silicon carbide (Pnnm, No. 58)
functional: r2SCAN
theoretical density: 3.18 g/cm^3
energy above the convex hull of competing phases: 41 meV per atom
cohesive energy (E_coh): 6.40 eV/atom
experiment: SiC (moissanite, P63mc): density = 3.22 g/cm³ (synthetic); SiC (phase not stated): cohesive energy = 1185 kJ/mol

ZnAs (Pbca), Ge on As's site
functional: r2SCAN with HSE06 band edges
transition level ε(0/−) measured from the VBM: 0.01 eV
transition level ε(0/−) measured down from the CBM: 0.90 eV

Ca₃Ni₃Ga₈ (Immm, No. 71)
functional: r2SCAN
volume per atom: 17.5 Å³/atom

bismuth pentafluoride (C2/c, No. 15)
functional: r2SCAN+rVV10
K0: 23 GPa

Y₃Ag₂ (Cmmm, No. 65)
functional: PBEsol
K0: 57 GPa

C₅H₄O₃ (P2₁/c, No. 14)
functional: r2SCAN+rVV10 shifted to the HSE06 gap
direct optical absorption onset E_onset at 1 μm⁻¹: 4.64 eV
computed onset energy in excess of the band gap Eg: 0.05 eV
direct optical absorption onset E_onset at 10 μm⁻¹: 4.68 eV
α_dir(589 nm): 0.00 per μm
maximum theoretical PV efficiency for a 0.5-micrometer-thick absorber (direct absorption only): 0.0 %

ordered Hf₀.₅Ti₀.₅O₂ (I4₁/a, No. 88), F_O
functional: r2SCAN with HSE06 band edges
remark: further charges may be stable
transition level ε(+/0) measured from the VBM: 3.79 eV
transition level ε(+/0) measured down from the CBM: 1.18 eV

ScCo2 (Fd-3m)
functional: r2SCAN
maximum magnetic moment on an individual atom: 1.53 Bohr magnetons
spontaneous magnetization: 0.60 T
absolute DOS spin polarization at EF: 61 %
E(lowest non-FM order) − E(FM): 72 meV per magnetic atom

NiPd₂Te₆ (P3̄1m, No. 162)
functional: r2SCAN+rVV10
exfoliation energy: 37.8 meV/Å²
energy cost per atom of exfoliating a layer: 174 meV per atom
ionization potential (IP) of the isolated layer: 4.59 eV

AgHg2InS4 (I-42m)
functional: r2SCAN+rVV10
root-mean-square displacement of Ag along one axis at 298 K: 0.199 angstrom
root-mean-square displacement of Hg along one axis at 298 K: 0.197 angstrom
root-mean-square displacement of In along one axis at 298 K: 0.130 angstrom
root-mean-square displacement of S along one axis at 298 K: 0.142 angstrom

Nb₂AuGa (P4/mmm, No. 123)
functional: r2SCAN
400–700 nm absorption cross section per volume of a sphere in water in the small-particle limit: 15 μm²/μm³
700–1350 nm absorption cross section per volume of a sphere in water in the small-particle limit: 5.0 μm²/μm³

C₃₄H₂₂S₄ (C2/m, No. 12)
functional: r2SCAN+rVV10 shifted to the HSE06 gap
long-wavelength refractive index: 2.48
high-frequency dielectric constant: 6.16
optical birefringence (λ → ∞): 1.167
Δn(589 nm): 3.288
direct optical absorption onset E_onset at 1 μm⁻¹: 1.25 eV

Ba₄HfTi₃O₁₂ (I4mm, No. 107), (100) facet, terminated by Ba₄O₄ over HfTi₃O₈, from the bulk band edges
functional: r2SCAN
surface electron affinity χ: 0.67 eV

KOs2O6 (P-1)
functional: r2SCAN
density of states at the Fermi energy including spin-orbit interaction: 0.30 per eV per atom
cohesive energy including spin-orbit coupling: 5.06 eV/atom

LaRh₂Ga (R3̄m, No. 166)
functional: r2SCAN
color coordinate L*: 81
a*: -3
color parameter b*: 1
CIELAB chroma C*: 4

KAgO (I4/mmm, No. 139), V_Ag
functional: r2SCAN with HSE06 band edges
photoluminescence linewidth at 300 K for recombination of a conduction-band electron with the defect in charge state 0: 0.36 eV

La₅Ag₂Sn (I4/mcm, No. 140)
functional: r2SCAN
density of states at the Fermi level: 1.00 per eV per atom

SrCuMn₂O₅ (Pbcn, No. 60)
functional: r2SCAN+U
volume per atom: 11.4 Å³/atom

gallium(III) sulfide (Imm2, No. 44)
functional: r2SCAN
highest longitudinal-optic (LO) polar mode frequency: 442 cm⁻¹
experiment: Ga2S3 (γ, F-43m): zone-centre LO phonon = 10.8 THz (298 K, infrared reflectivity)

ZrAlZn (I4mm, No. 107)
functional: N12
minimum optical phonon frequency ω_min at the Γ point (imaginary modes negative): 139.4 cm⁻¹

D019 MoCo₃, under uniaxial strain of -3% in the [11̄00] direction
functional: LDA
D(E) averaged from about 0.2 eV below to about 0.2 eV above EF: 1.050 states/eV per atom
spin polarisation near the Fermi level: 0.68 %
max. atomic spin moment ms: 0.096 Bohr magnetons

MoTe2 (P63mc)
functional: r2SCAN+rVV10 shifted to the HSE06 gap
ordinary refractive index at 589 nm: 5.02
c-axis refractive index at 589 nm: 4.17
experiment: MoTe2 (2H, P63/mmc): refractive index = 4.9 (single crystal, in the basal plane, 77 K, long-wavelength limit, n-type), refractive index = 3.3 (at 1550 nm, along c, spectroscopic ellipsometry)

Ba₂LaInTe₄ (P2/m, No. 10)
functional: r2SCAN+rVV10
electron effective mass: 0.46 mₑ

CdIrF₆ (R3̄, No. 148)
functional: r2SCAN
number of electrons in occupied 4d states per Cd atom: 9.9
centre of gravity of the occupied Cd 4d states with respect to the top of the valence band: -7.10 eV
number of electrons in occupied 5d states per Ir atom: 6.4
centre of gravity of the occupied Ir 5d states with respect to the top of the valence band: -3.24 eV
number of electrons in occupied 2p states per F atom: 5.6
centre of gravity of the occupied F 2p states with respect to the top of the valence band: -4.66 eV

RbNa₂MoF₆ (Pnnm, No. 58)
functional: HSE06
computed smallest valence-to-conduction band separation at the same k-point: 3.94 eV

TiSTe (P-6m2), on the lattice of MoSTe
functional: LDA
remark: doubtful
max. atomic spin moment ms: 0.000 Bohr magnetons

SrCaZn₃ (Cmcm, No. 63)
functional: r2SCAN+rVV10
shear modulus: 16 GPa
Young modulus: 42 GPa

BiTeBr/ZrS₂ heterobilayer
functional: r2SCAN+rVV10
interface binding energy: 10.98 meV/Å²
interface spacing: 3.325 angstrom
interface dipole: -0.059 eV

MgMnV₄O₁₂ (C2, No. 5)
functional: r2SCAN+U
electron effective mass: 7.30 mₑ

Rb₂HPO₄ (P2₁, No. 4)
functional: r2SCAN shifted to the HSE06 gap
RI at 589 nm (almost normal to the bc plane): 1.53
index of refraction along b at a wavelength of 589 nm: 1.53
principal index of refraction at λ = 589 nm with vibration direction 8° from c: 1.55

NbMnAl (P6₃/mmc, No. 194), in the unit cell of NbMnGa
functional: PBEsol+DMFT
largest persistent d-electron local moment in the paramagnet: 1.974 Bohr magnetons
largest instantaneous d-shell magnetic moment: 2.651 Bohr magnetons

In₂RhTa₃O₆F₁₂ (P3̄, No. 147)
functional: r2SCAN+rVV10
net spin moment: 0.00 μ_B/atom